DFT results

Q: What does BLYP give for tetragonal Mn<sub>2</sub>BaP<sub>2</sub> (I4/mmm)?
A: The polycrystalline shear modulus G is 30.0 GPa, the E<sub>iso</sub> is 74.5 GPa, the Poisson's ratio of a randomly oriented polycrystal is 0.244, the elastic stiffness coefficient c<sub>11</sub> is 112 GPa, the elastic stiffness coefficient c<sub>12</sub> is 13.1 GPa and the elastic stiffness coefficient c<sub>13</sub> is 26.6 GPa.

Task: estimate the r²SCAN+rVV10 result for cubic Cs<sub>4</sub>HF<sub>3</sub> (Pm-3m).
Answer: max. phonon frequency 731 cm-1, frequency of the uppermost LO branch as q → 0 661 cm-1, mean phonon frequency 167 cm-1, Debye temperature θ<sub>D</sub> from the average phonon frequency 321 K, maximum phonon gap 337 cm-1 and vibrational zero-point energy 31.1 meV per atom

Q: What does DFT (r2SCAN) give for a (11-20)-oriented trigonal InBaLiCl<sub>6</sub> surface (P312) (13.1 Å thick layer)?
A: The surface electron affinity χ is 3.97 eV.

Q: What does r²SCAN with spin–orbit coupling give for trigonal PtMn<sub>2</sub>Te<sub>6</sub> (P-31m)?
A: The MAE/V is 3.09 MJ/m³, the E<sub>MCA</sub> is 2.3 meV per magnetic atom, the anisotropy field is 24 T, the magnetic hardness parameter κ is 6.11, the theoretical (BH)_max is 21 kJ/m³ and the spin contribution to the magnetization is 0.32 T.

Task: estimate the DFT (r2SCAN) result for orthorhombic Ga<sub>4</sub>CaS<sub>7</sub> (Pmn2<sub>1</sub>).
Answer: electron effective mass for density of states calculations 0.52 m₀, N<sub>c</sub> at 300 K 9.4e+18 cm^-3, energy separation between the two lowest conduction bands 0.19 eV, effective mass (holes) 1.9 m₀, effective hole mass for density of states calculations 4.8 m₀ and hole effective density of states (Nv) at 300 K 2.7e+20 cm^-3

Q: What does DFT (r2SCAN) give for triclinic Pb<sub>2</sub>Cu<sub>7</sub>As<sub>6</sub>O<sub>24</sub> (P-1)?
A: The elastic tensor component C<sub>11</sub> is 152 GPa, the elastic tensor component C<sub>12</sub> is 59.7 GPa, the elastic tensor component C<sub>13</sub> is 57.5 GPa, the elastic tensor component C<sub>22</sub> is 130 GPa, the elastic tensor component C<sub>23</sub> is 67.5 GPa and the elastic tensor component C<sub>33</sub> is 165 GPa.

Q: What does r²SCAN+U give for monoclinic Nb<sub>2</sub>MnMg<sub>2</sub>O<sub>8</sub> (C2/c) (temperature: 300 K)?
A: The cubic anharmonicity of the forces at classical thermal amplitudes as a percentage of the harmonic term is 15, the 100 × τ<sub>4ph</sub>⁻¹/τ<sub>total</sub>⁻¹ for heat-carrying modes is 7 and the off-diagonal contribution to lattice thermal conductivity in percent is 13.

Task: estimate the r²SCAN+rVV10 result for a (010)-oriented orthorhombic In<sub>2</sub>AgNi surface (Imm2) (10.8 Å thick layer).
Answer: work function 4.34 eV

Task: estimate the DFT-PBEsol result for trigonal ordered Ba<sub>0.5</sub>Sr<sub>0.5</sub>Co<sub>2</sub>O<sub>4</sub> (P-3) ([0001] axis strained uniaxially by +3%).
Answer: net magnetic moment μ 0.00 μB per atom

Q: What does DFT (r2SCAN) give for rhombohedral Ba<sub>7</sub>IrB<sub>6</sub>O<sub>18</sub> (R-3)?
A: The max. phonon frequency is 1352 cm-1, the frequency of the uppermost LO branch as q → 0 is 1351 cm-1, the mean phonon frequency is 447 cm-1, the Debye temperature θ<sub>D</sub> from the average phonon frequency is 858 K, the maximum phonon gap is 183 cm-1 and the vibrational zero-point energy is 83.2 meV per atom.

Q: What does DFT (r2SCAN) give for monoclinic AuRb<sub>3</sub>KICl<sub>2</sub> (Pm)?
A: The static relative permittivity is 5.4.

Task: estimate the DFT (r2SCAN) result for tetragonal Ru<sub>4</sub>YP<sub>2</sub> (P4<sub>2</sub>/mnm).
Answer: first-neighbor distance r(Ru–P) 2.37 angstrom and first-neighbor distance r(Y–P) 2.89 angstrom

Task: estimate the mBEEF result for rhombohedral Zn<sub>2</sub>CdBe<sub>2</sub>S<sub>5</sub> (R3m) (at a pressure of 16 GPa).
Answer: calculated energy gap 2.67 eV

Task: estimate the PET-OMAD-S (machine-learned potential) result for In5As2Sb3 (Imm2).
Answer: lowest optical phonon frequency at Γ (imaginary shown as negative) 38.62 cm-1, κ<sub>l</sub>,avg (300 K) 7.650 W/mK and isotopically pure lattice thermal conductivity κ<sub>pure</sub> at 300 K, averaged over x, y and z 7.665 W/mK

Task: estimate the r²SCAN+rVV10 result for orthorhombic C<sub>7</sub>H<sub>6</sub>CuN<sub>4</sub> (Cmcm).
Answer: V/N 10.5 Å³/atom
When it is measured, the volume is 10.96 Å³/atom (298 K, diffraction).

Task: estimate the r²SCAN+rVV10+SOC result for tetragonal SnHgCuAgTe<sub>4</sub> (I-4) (at a pressure of 4 GPa).
Answer: calculated energy gap 0.00 eV

Q: What does DFT (r2SCAN) give for monoclinic Al<sub>4</sub>Pd<sub>2</sub>Sc<sub>3</sub> (C2/m)?
A: The first-neighbor distance r(Pd–Al) is 2.52 angstrom, the first-neighbor distance r(Sc–Pd) is 2.85 angstrom and the first-neighbor distance r(Sc–Al) is 2.86 angstrom.

Q: What does DFT (r2SCAN) give for Ti3AuZn2 (P4/mmm)?
A: The Ti 3d contribution to N(E<sub>F</sub>) in states per eV per Ti atom is 0.82, the Au 5d contribution to N(E<sub>F</sub>) in states per eV per Au atom is 0.12 and the Zn 3d contribution to N(E<sub>F</sub>) in states per eV per Zn atom is 0.016.

Task: estimate the DFT (r2SCAN) result for orthorhombic Pd<sub>2</sub>BaSi<sub>2</sub> (Cmcm).
Answer: maximum phonon energy 46 meV

Task: estimate the DFT (r2SCAN) result for HfMn (C2/m) (remark: the magnetic order is undecided).
Answer: largest atom-resolved magnetic moment 3.27 μB, net magnetization 0.17 T and magnitude of the spin polarization at the Fermi level 12 %

Task: estimate the DFT-PBEsol result for tetragonal Ni<sub>2</sub>PdPtMn<sub>2</sub> (P4/mmm) (at a pressure of 4 GPa).
Answer: density of states N(E) averaged over approximately E<sub>F</sub> ± 0.2 eV 1.085 states/eV per atom, spin polarisation of the electronic states near the Fermi level -11.84 % and max. atomic spin moment m<sub>s</sub> 3.508 μB

Q: What does DFT-PBEsol give for a (101)-oriented CrB-type zirconium monosilicide surface?
A: The work function is 4.18 eV.

Q: What does r²SCAN with spin–orbit coupling give for orthorhombic Ca<sub>2</sub>SnO<sub>4</sub> (calcium orthostannate) (Cmce)?
A: The spin splitting ΔE<sub>VB</sub> is 0.00 meV, the coefficient α of the SOC-induced valence-band spin splitting is 0.00 eV Å, the magnitude of the conduction-band spin splitting is 0.00 meV and the CB spin-splitting coefficient α is 0.00 eV Å.

Q: What does r²SCAN+U give for Sr3BiMnO6 (P21/c)?
A: The average net Bader charge per Sr atom is 1.59 e, the average net Bader charge per Bi atom is 1.65 e, the average net Bader charge per Mn atom is 1.79 e and the average net Bader charge per O atom is -1.37 e.